Simulation summary

[r2SCAN+rVV10, harmonic] lithium gold telluride LiAuTe (F-43m), element: Te: upper-to-lower edge frequency ratio of the lowest phonon band gap (r2SCAN, 1 if no gap) = 1.22, r2SCAN ZPE = 25.9 meV atom⁻¹, r²SCAN-calculated S_vib at 298 K = 123.9 J/(mol K), mean vibration frequency of tellurium atoms with the r²SCAN meta-GGA = 115 cm^-1, Te-sublattice mean force constant at the r2SCAN level = 109 N/m, square root of the one-axis MSD of tellurium atoms at 0 K calculated with the r²SCAN functional = 0.0381 angstrom
[r2SCAN, harmonic] La-In-Sn compound LaIn2Sn (P4/mmm): upper-to-lower edge frequency ratio of the lowest phonon band gap (r2SCAN, 1 if no gap) = 1, r2SCAN ZPE = 16.5 meV atom⁻¹, r²SCAN-calculated S_vib at 298 K = 191.6 J/(mol K)
[r2SCAN, harmonic] yttrium iron phosphide YFe4P12 (Im-3): upper-to-lower edge frequency ratio of the lowest phonon band gap (r2SCAN, 1 if no gap) = 1, r2SCAN ZPE = 56.5 meV atom⁻¹, r²SCAN-calculated S_vib at 298 K = 330 J/(mol K)
[r2SCAN+rVV10, harmonic] FrBHBr3 (Pnma): upper-to-lower edge frequency ratio of the lowest phonon band gap (r2SCAN, 1 if no gap) = 1.8, r2SCAN ZPE = 72.7 meV atom⁻¹, r²SCAN-calculated S_vib at 298 K = 238.2 J/(mol K)
[r2SCAN, harmonic] strontium disulfide (SrS2) (I4/mcm), element: Sr: upper-to-lower edge frequency ratio of the lowest phonon band gap (r2SCAN, 1 if no gap) = 1.87, r2SCAN ZPE = 34.9 meV atom⁻¹, r²SCAN-calculated S_vib at 298 K = 96.6 J/(mol K), lattice specific heat at 298 K in the harmonic approximation (r2SCAN) = 68.7 J/(mol K), mean vibration frequency of strontium atoms with the r²SCAN meta-GGA = 117 cm^-1, square root of the one-axis MSD of strontium atoms at 298 K calculated with the r²SCAN functional = 0.097 angstrom
[r2SCAN+rVV10, harmonic] arsenic trioxide (As2O3) (Fdd2): upper-to-lower edge frequency ratio of the lowest phonon band gap (r2SCAN, 1 if no gap) = 1.56, r2SCAN ZPE = 66.5 meV atom⁻¹, r²SCAN-calculated S_vib at 298 K = 119.5 J/(mol K), lattice specific heat at 298 K in the harmonic approximation (r2SCAN) = 94.0 J/(mol K); vs measured: As2O3 (arsenolite, Fd-3m): standard entropy 107.4 J/(mol K) (298 K); As4O6 (cubic, Fd-3m): heat capacity 191.29 J/(mol K) (298 K)
[r2SCAN, harmonic] magnesium cobalt boride MgCo2B2 (I4/mmm): upper-to-lower edge frequency ratio of the lowest phonon band gap (r2SCAN, 1 if no gap) = 1.31, r2SCAN ZPE = 69.1 meV atom⁻¹, r²SCAN-calculated S_vib at 298 K = 81.0 J/(mol K)
[r2SCAN+rVV10, harmonic] Fr2TeI4Br2 (I4/mmm): upper-to-lower edge frequency ratio of the lowest phonon band gap (r2SCAN, 1 if no gap) = 1.38, r2SCAN ZPE = 13.0 meV atom⁻¹, r²SCAN-calculated S_vib at 298 K = 513.9 J/(mol K)
[harmonic phonons (r2SCAN, with PBE+U's Born charges)] Mg2VF6 (P42/mnm): upper-to-lower edge frequency ratio of the lowest phonon band gap (r2SCAN, 1 if no gap) = 1, r2SCAN ZPE = 58.3 meV atom⁻¹, r²SCAN-calculated S_vib at 298 K = 178.2 J/(mol K), lattice specific heat at 298 K in the harmonic approximation (r2SCAN) = 182.7 J/(mol K)
[r2SCAN, harmonic] Co2NiBe2B (Cmcm), element: Ni: upper-to-lower edge frequency ratio of the lowest phonon band gap (r2SCAN, 1 if no gap) = 1.02, r2SCAN ZPE = 68.1 meV atom⁻¹, r²SCAN-calculated S_vib at 298 K = 99.0 J/(mol K), mean vibration frequency of nickel atoms with the r²SCAN meta-GGA = 249 cm^-1, Ni-sublattice mean force constant at the r2SCAN level = 242 N/m, square root of the one-axis MSD of nickel atoms at 0 K calculated with the r²SCAN functional = 0.036 angstrom
[r2SCAN, harmonic] Co-Ni-Be compound CoNiBe2 (Fm-3m): upper-to-lower edge frequency ratio of the lowest phonon band gap (r2SCAN, 1 if no gap) = 1.69, r2SCAN ZPE = 68.9 meV atom⁻¹, r²SCAN-calculated S_vib at 298 K = 66.0 J/(mol K)
[r2SCAN, harmonic] Zr-Pt-Ga-Al compound ZrPt5GaAl (I4mm): upper-to-lower edge frequency ratio of the lowest phonon band gap (r2SCAN, 1 if no gap) = 1.31, r2SCAN ZPE = 27.0 meV atom⁻¹, r²SCAN-calculated S_vib at 298 K = 296.0 J/(mol K)
[r2SCAN, harmonic] Ba2HfTiO6 (Fm-3m): upper-to-lower edge frequency ratio of the lowest phonon band gap (r2SCAN, 1 if no gap) = 1.34, r2SCAN ZPE = 55.1 meV atom⁻¹, r²SCAN-calculated S_vib at 298 K = 233 J/(mol K)
[r2SCAN+rVV10, harmonic] PbCl2 (Fm-3m): upper-to-lower edge frequency ratio of the lowest phonon band gap (r2SCAN, 1 if no gap) = 1, r2SCAN ZPE = 20.5 meV atom⁻¹, r²SCAN-calculated S_vib at 298 K = 135.3 J/(mol K); vs measured: PbCl2 (Pnma): standard entropy 136 J/(mol K) (298.15 K)
[r2SCAN+rVV10, harmonic] Si2O3(OH)2 (C2): upper-to-lower edge frequency ratio of the lowest phonon band gap (r2SCAN, 1 if no gap) = 1.07, r2SCAN ZPE = 146.0 meV atom⁻¹, r²SCAN-calculated S_vib at 298 K = 118.8 J/(mol K)
[r2SCAN, harmonic] Ho-Ni-Al compound Ho2NiAl3 (R-3m), element: Ni: upper-to-lower edge frequency ratio of the lowest phonon band gap (r2SCAN, 1 if no gap) = 1.11, r2SCAN ZPE = 33.9 meV atom⁻¹, r²SCAN-calculated S_vib at 298 K = 195.0 J/(mol K), mean vibration frequency of nickel atoms with the r²SCAN meta-GGA = 121 cm^-1, Ni-sublattice mean force constant at the r2SCAN level = 54 N/m, square root of the one-axis MSD of nickel atoms at 0 K calculated with the r²SCAN functional = 0.05 angstrom
[r2SCAN, harmonic] BeThB2O6 (Pca21): upper-to-lower edge frequency ratio of the lowest phonon band gap (r2SCAN, 1 if no gap) = 1, r2SCAN ZPE = 109.3 meV atom⁻¹, r²SCAN-calculated S_vib at 298 K = 120 J/(mol K)
[harmonic phonons (r2SCAN, with PBEsol+U's Born charges)] Ni(OH)2 (P41212): upper-to-lower edge frequency ratio of the lowest phonon band gap (r2SCAN, 1 if no gap) = 1.06, r2SCAN ZPE = 168.2 meV atom⁻¹, r²SCAN-calculated S_vib at 298 K = 62.0 J/(mol K), lattice specific heat at 298 K in the harmonic approximation (r2SCAN) = 69.0 J/(mol K); vs measured: Ni(OH)2 (P-3m1): heat capacity 82 J/(mol K) (298.15 K, low-temperature calorimetry); Ni(OH)2 (P-3m1): standard entropy 79 J/(mol K) (298 K)
[r2SCAN, harmonic] Sc-Cu-Sn compound ScCuSn (P6_3mc), element: Sn: upper-to-lower edge frequency ratio of the lowest phonon band gap (r2SCAN, 1 if no gap) = 1, r2SCAN ZPE = 29.8 meV atom⁻¹, r²SCAN-calculated S_vib at 298 K = 101.1 J/(mol K), mean vibration frequency of tin atoms with the r²SCAN meta-GGA = 136 cm^-1, Sn-sublattice mean force constant at the r2SCAN level = 147 N/m, square root of the one-axis MSD of tin atoms at 0 K calculated with the r²SCAN functional = 0.035 angstrom
[r2SCAN, harmonic] K2NbO3(OH) (Pc): upper-to-lower edge frequency ratio of the lowest phonon band gap (r2SCAN, 1 if no gap) = 1.02, r2SCAN ZPE = 85.9 meV atom⁻¹, r²SCAN-calculated S_vib at 298 K = 172.8 J/(mol K)
[r2SCAN, harmonic] strontium nickel silicide SrNiSi3 (I4mm), element: Ni: upper-to-lower edge frequency ratio of the lowest phonon band gap (r2SCAN, 1 if no gap) = 1.05, r2SCAN ZPE = 40.9 meV atom⁻¹, r²SCAN-calculated S_vib at 298 K = 133.0 J/(mol K), mean vibration frequency of nickel atoms with the r²SCAN meta-GGA = 200 cm^-1, Ni-sublattice mean force constant at the r2SCAN level = 153 N/m, square root of the one-axis MSD of nickel atoms at 0 K calculated with the r²SCAN functional = 0.0405 angstrom
[r2SCAN, harmonic] barium lanthanum aluminum oxide BaLaAl2O6 (P4/mmm): upper-to-lower edge frequency ratio of the lowest phonon band gap (r2SCAN, 1 if no gap) = 1.09, r2SCAN ZPE = 62.1 meV atom⁻¹, r²SCAN-calculated S_vib at 298 K = 194 J/(mol K)
[r2SCAN, harmonic] La-Pt-Au compound La4Pt2Au (Fdd2): upper-to-lower edge frequency ratio of the lowest phonon band gap (r2SCAN, 1 if no gap) = 1, r2SCAN ZPE = 13.8 meV atom⁻¹, r²SCAN-calculated S_vib at 298 K = 374.5 J/(mol K)
[r2SCAN+rVV10, harmonic] Lu2SF4 (R-3m): upper-to-lower edge frequency ratio of the lowest phonon band gap (r2SCAN, 1 if no gap) = 1, r2SCAN ZPE = 47.4 meV atom⁻¹, r²SCAN-calculated S_vib at 298 K = 184.1 J/(mol K)
[r2SCAN, harmonic] Li-Ca-Pd compound LiCa2Pd2 (Immm), element: Li: upper-to-lower edge frequency ratio of the lowest phonon band gap (r2SCAN, 1 if no gap) = 1.3, r2SCAN ZPE = 30.4 meV atom⁻¹, r²SCAN-calculated S_vib at 298 K = 179.5 J/(mol K), mean vibration frequency of lithium atoms with the r²SCAN meta-GGA = 326 cm^-1, Li-sublattice mean force constant at the r2SCAN level = 45 N/m, square root of the one-axis MSD of lithium atoms at 0 K calculated with the r²SCAN functional = 0.0903 angstrom
[r2SCAN+rVV10, harmonic] Ba2TiO4 (Cmcm): upper-to-lower edge frequency ratio of the lowest phonon band gap (r2SCAN, 1 if no gap) = 1.01, r2SCAN ZPE = 52.2 meV atom⁻¹, r²SCAN-calculated S_vib at 298 K = 170.1 J/(mol K); vs measured: Ba2TiO4 (P21/c): standard entropy 47 cal/(mol K) (298.16 K, low-temperature calorimetry)
[r2SCAN+rVV10, harmonic] ZnAl2GeN4 (I-4), element: Ge: upper-to-lower edge frequency ratio of the lowest phonon band gap (r2SCAN, 1 if no gap) = 1.08, r2SCAN ZPE = 88.7 meV atom⁻¹, r²SCAN-calculated S_vib at 298 K = 104.8 J/(mol K), mean vibration frequency of germanium atoms with the r²SCAN meta-GGA = 280 cm^-1, Ge-sublattice mean force constant at the r2SCAN level = 438 N/m, square root of the one-axis MSD of germanium atoms at 0 K calculated with the r²SCAN functional = 0.0324 angstrom
[r2SCAN, harmonic] Li2PbGeS4 (P4_122): upper-to-lower edge frequency ratio of the lowest phonon band gap (r2SCAN, 1 if no gap) = 1, r2SCAN ZPE = 33.7 meV atom⁻¹, r²SCAN-calculated S_vib at 298 K = 264.8 J/(mol K)
[r2SCAN+rVV10, harmonic] TlICl (I4/mmm): upper-to-lower edge frequency ratio of the lowest phonon band gap (r2SCAN, 1 if no gap) = 1, r2SCAN ZPE = 14.5 meV atom⁻¹, r²SCAN-calculated S_vib at 298 K = 163.5 J/(mol K)
[r2SCAN+rVV10, harmonic] Ac2ThO4I2 (I4/mmm): upper-to-lower edge frequency ratio of the lowest phonon band gap (r2SCAN, 1 if no gap) = 1, r2SCAN ZPE = 40.7 meV atom⁻¹, r²SCAN-calculated S_vib at 298 K = 286.2 J/(mol K)
[r2SCAN+rVV10, harmonic] potassium sodium selenide K7NaSe3 (P6_3mc), element: K: upper-to-lower edge frequency ratio of the lowest phonon band gap (r2SCAN, 1 if no gap) = 1, r2SCAN ZPE = 17.6 meV atom⁻¹, r²SCAN-calculated S_vib at 298 K = 520 J/(mol K), mean vibration frequency of potassium atoms with the r²SCAN meta-GGA = 95 cm^-1, force constant averaged over K atoms (DFT, r2SCAN with dispersion) = 25 N/m, square root of the one-axis MSD of potassium atoms at 0 K calculated with the r²SCAN functional = 0.0756 angstrom
[harmonic phonons (r2SCAN, with PBEsol+U's Born charges)] goethite (iron oxyhydroxide) (FeO(OH)): upper-to-lower edge frequency ratio of the lowest phonon band gap (r2SCAN, 1 if no gap) = 1.16, r2SCAN ZPE = 128.9 meV atom⁻¹, r²SCAN-calculated S_vib at 298 K = 55.2 J/(mol K), lattice specific heat at 298 K in the harmonic approximation (r2SCAN) = 63.2 J/(mol K); vs measured: standard entropy 60.38 J/(mol K) (goethite, 298.15 K), heat capacity 74.32 J/(mol K) (goethite)